fcc Pt / PET-OMAD-S (machine-learned potential) / direction-averaged CLTE at room temperature: 9.466 ×10⁻⁶ K⁻¹ / Grüneisen γ(300 K): 2.796 / isobaric heat capacity at room temperature: 24.75 J/(mol K) / entropy (298.15 K): 40.45 J/(mol K); vs lab value: linear thermal expansion coefficient 8.9 10⁻⁶/K (298 K, bulk), Grüneisen parameter 2.54 (fcc), heat capacity 25.9 J/(mol K) (fcc, 298 K), standard entropy 41.6 J/(mol K) (298.15 K, evaluated compilation)